First-principles data

1. AlCl3 [C2/m]: DFT-LDA lattice constant a 5.845 Å, lattice constant b 10.117 Å, lattice constant c 5.988 Å, cell angle β 108.41 degrees [experiment: a = 5.914, b = 10.234, c = 6.148 Å (diffraction structure refinement, on the paper's own axes)]
2. Mg5O6V [No. 12], S atom occupying an O lattice site (site 2 of 2), 1 out of 18: HSE06 hybrid DFT lattice constant a 5.256 Å, lattice constant b 9.104 Å, lattice constant c 5.251 Å, mean distance from the doped site to its 6 nearest neighbours 2.302 Å, change in volume per atom 4.816 %
3. 413 MAX phase AlN3Ti4: HSE06+D3 lattice constant a 2.927 Å, lattice constant c 22.951 Å [experiment: a = 2.991, c = 23.396 Å (diffraction)]
4. CSi5 [No. 44], at 4.5 gigapascals: DFT (PBEsol) lattice constant a 3.480 Å, lattice constant b 10.70 Å, lattice constant c 5.030 Å, density 2.703 g/cm³, mean distance to the nearest neighbour 2.034 Å, shortest distance from Si to its first shell of neighbours 1.884 Å
5. Cd2PbTe3 [No. 31], Sn atom occupying a Pb lattice site, 1 out of 4: r2SCAN meta-GGA lattice constant a 4.577 Å, lattice constant b 16.02 Å, lattice constant c 6.288 Å, mean distance from the doped site to its 4 nearest neighbours 3.175 Å, change in volume per atom 0.002 %
6. Bi2NiRuZr2 [No. 122]: HSE06 hybrid DFT lattice constant a 6.301 Å, lattice constant c 12.58 Å, density 10.11 g/cm³, mean distance to the nearest neighbour 2.700 Å
7. F3FrK2 [No. 164], uniaxial [0001] strain of +1.2%: r2SCAN meta-GGA lattice constant a 3.954 Å, lattice constant c 9.806 Å, density 4.479 g/cm³, mean distance to the nearest neighbour 2.763 Å, shortest distance from F to its first shell of neighbours 2.713 Å, longest distance from F to its first shell of neighbours 3.015 Å
8. Ga8Sr3 [No. 12], Sn atom occupying a Ga lattice site (site 2 of 4), 1 out of 24: r2SCAN meta-GGA lattice constant a 6.340 Å, lattice constant b 25.85 Å, lattice constant c 4.358 Å, mean distance from the doped site to its 3 nearest neighbours 2.646 Å, change in volume per atom 1.212 %
9. NdTe2 [P4/nmm]: r2SCAN meta-GGA lattice constant a 4.518 Å, lattice constant c 9.147 Å [experiment: a = 4.413, c = 9.026 Å (diffraction)]
10. AlAsGaSb [No. 156], at 6 gigapascals: r2SCAN meta-GGA lattice constant a 4.053 Å, lattice constant c 6.706 Å, density 5.107 g/cm³, mean distance to the nearest neighbour 2.450 Å, shortest distance from Al to its first shell of neighbours 2.445 Å, longest distance from Al to its first shell of neighbours 2.608 Å
11. B2GaInN4 [No. 121]: r2SCAN meta-GGA lattice constant a 4.084 Å, lattice constant c 8.821 Å, density 5.918 g/cm³, mean distance to the nearest neighbour 1.748 Å
12. NiSO4·H2O [C2/c]: B3LYP lattice constant a 6.823 Å, lattice constant b 7.771 Å, lattice constant c 7.532 Å, cell angle β 115.90 degrees [experiment: a = 6.829, b = 7.605, c = 7.463 Å (monoclinic kieserite type (alpha), single crystal, 293 K, C2/c setting, single-crystal XRD, on the paper's own axes)]
13. U3O8 [Cmmm], +2.25% biaxial strain in the (010) plane: DFT (PBEsol) lattice constant a 7.090 Å, lattice constant b 11.35 Å, lattice constant c 4.218 Å, density 8.243 g/cm³, mean distance to the nearest neighbour 2.103 Å, shortest distance from U to its first shell of neighbours 2.081 Å [experiment: unstrained U3O8 (Amm2): density = 8.3 g/cm³ (298 K)]
14. MnRh5Se8 [No. 119], S atom occupying a Se lattice site (next to 4 Rh), 1 out of 16: DFT (PBEsol) lattice constant a 7.211 Å, lattice constant c 10.23 Å, mean distance from the doped site to its 4 nearest neighbours 2.339 Å, change in volume per atom -1.025 %
15. Sb2SiZn [No. 122]: HSE06 hybrid DFT lattice constant a 6.080 Å, lattice constant c 11.94 Å, density 5.071 g/cm³, mean distance to the nearest neighbour 2.603 Å, shortest distance from Zn to its first shell of neighbours 2.645 Å, longest distance from Zn to its first shell of neighbours 2.645 Å
16. Al2As3B [No. 156], under biaxial strain of +1% in the (0001) plane: r2SCAN meta-GGA lattice constant a 3.852 Å, lattice constant c 9.440 Å, density 3.964 g/cm³, mean distance to the nearest neighbour 2.279 Å, shortest distance from As to its first shell of neighbours 2.077 Å, longest distance from As to its first shell of neighbours 2.461 Å
17. BCo6Hf2 [No. 123]: r2SCAN meta-GGA lattice constant a 3.812 Å, lattice constant c 7.299 Å
18. CoIr [No. 160], Ru atom occupying a Co lattice site (site 4 of 4), with 25% ruthenium: r2SCAN meta-GGA (remark: not the ground state) lattice constant a 2.666 Å, lattice constant c 50.93 Å, mean distance from the doped site to its 12 nearest neighbours 2.676 Å, change in volume per atom 1.683 %
19. Ag2Mg5Zn [No. 55], Li atom occupying a Zn lattice site, 1 out of 4: r2SCAN meta-GGA lattice constant a 5.857 Å, lattice constant b 11.21 Å, lattice constant c 4.609 Å, mean distance from the doped site to its 8 nearest neighbours 2.865 Å, change in volume per atom 0.367 %
20. Ga4V5 [No. 139]: r2SCAN meta-GGA lattice constant a 8.587 Å, lattice constant c 3.413 Å, density 7.041 g/cm³, mean distance to the nearest neighbour 2.582 Å, shortest distance from V to its first shell of neighbours 2.555 Å, longest distance from V to its first shell of neighbours 2.949 Å
21. CaGe3Mg4 [No. 123]: r2SCAN meta-GGA lattice constant a 4.462 Å, lattice constant c 8.764 Å, density 3.380 g/cm³, mean distance to the nearest neighbour 2.745 Å, mean distance from Ca to its 16 nearest neighbours 3.479 Å
22. Ca5Mg [No. 123]: r2SCAN meta-GGA lattice constant a 4.013 Å, lattice constant c 14.66 Å, density 1.580 g/cm³, mean distance to the nearest neighbour 3.674 Å, shortest distance between two atoms 3.432 Å
23. Al3In4Sb7 [No. 160], under biaxial strain of +1.5% in the (0001) plane: HSE06 hybrid DFT lattice constant a 4.582 Å, lattice constant c 76.86 Å, density 4.965 g/cm³, mean distance to the nearest neighbour 2.753 Å, shortest distance from In to its first shell of neighbours 2.817 Å, longest distance from In to its first shell of neighbours 2.839 Å
24. CsCuS3Zr [No. 63]: DFT (PBE) lattice constant a 3.802 Å, lattice constant b 15.650 Å, lattice constant c 9.869 Å [experiment: a = 3.781 Å (single crystal, 293 K, single-crystal X-ray diffraction, on the paper's own axes)]
25. Ba3Ga2Pd2 [No. 71]: r2SCAN meta-GGA lattice constant a 4.459 Å, lattice constant b 5.000 Å, lattice constant c 18.99 Å, density 5.995 g/cm³, mean distance to the nearest neighbour 2.934 Å, shortest distance between two atoms 2.560 Å
26. AlBCu4Ga2S8 [No. 5], under biaxial strain of -1.5% in the (001) plane: HSE06 hybrid DFT lattice constant a 7.333 Å, lattice constant b 9.978 Å, lattice constant c 7.563 Å, density 4.129 g/cm³, mean distance to the nearest neighbour 2.158 Å, shortest distance from B to its first shell of neighbours 1.949 Å
27. Ag7Al [No. 69]: r2SCAN meta-GGA lattice constant a 5.788 Å, lattice constant b 8.155 Å, lattice constant c 11.51 Å, density 9.558 g/cm³, mean distance to the nearest neighbour 2.830 Å, shortest distance from Al to its first shell of neighbours 2.811 Å
28. La2Pt3Sn4Zn [No. 115], under biaxial strain of +1.5% in the (001) plane: r2SCAN meta-GGA lattice constant a 4.645 Å, lattice constant c 10.68 Å, density 10.11 g/cm³, mean distance to the nearest neighbour 2.820 Å, shortest distance from Sn to its first shell of neighbours 2.617 Å, longest distance from Sn to its first shell of neighbours 2.712 Å
29. Fe2GaMoN [No. 123]: r2SCAN meta-GGA lattice constant a 3.810 Å, lattice constant c 4.089 Å, density 8.152 g/cm³, mean distance to the nearest neighbour 2.091 Å
30. Ta5W2 [No. 12], under biaxial strain of -1.5% in the (001) plane: r2SCAN meta-GGA lattice constant a 10.17 Å, lattice constant b 3.207 Å, lattice constant c 7.409 Å, density 17.67 g/cm³, mean distance to the nearest neighbour 2.741 Å, shortest distance from W to its first shell of neighbours 2.717 Å
31. SiO2 [Im-3m], B substituting for Si, 1 in 8: r2SCAN meta-GGA lattice constant a 9.765 Å, mean distance from the doped site to its 4 nearest neighbours 1.457 Å, change in volume per atom -3.733 %
32. PRe2 [No. 62]: r2SCAN+D3 lattice constant a 5.515 Å, lattice constant b 2.932 Å, lattice constant c 10.010 Å [experiment: a = 5.54, b = 2.939, c = 10.04 Å (diffraction, on the paper's own axes)]